{"compound": "ScAl2Si2", "space_group": "P-3m1", "method": "DFT-r2SCAN", "cell volume per atom [Å3/atom]": 18.5}
{"compound": "HfVMoGa₄", "space_group": "I4̄m2", "method": "DFT-PBEsol", "cell volume per atom [Å3/atom]": 15.3}
{"compound": "wurtzite ZnTe", "space_group": "P63mc", "system": "started as wurtzite", "method": "PBEsol+D3", "cell volume per atom [Å3/atom]": 27.0, "experimental value": "volume = 27.59 Å³/atom (diffraction)"}
{"compound": "K₂BaTe₂", "space_group": "P4/nmm", "method": "r2SCAN+rVV10", "cell volume per atom [Å3/atom]": 40.8}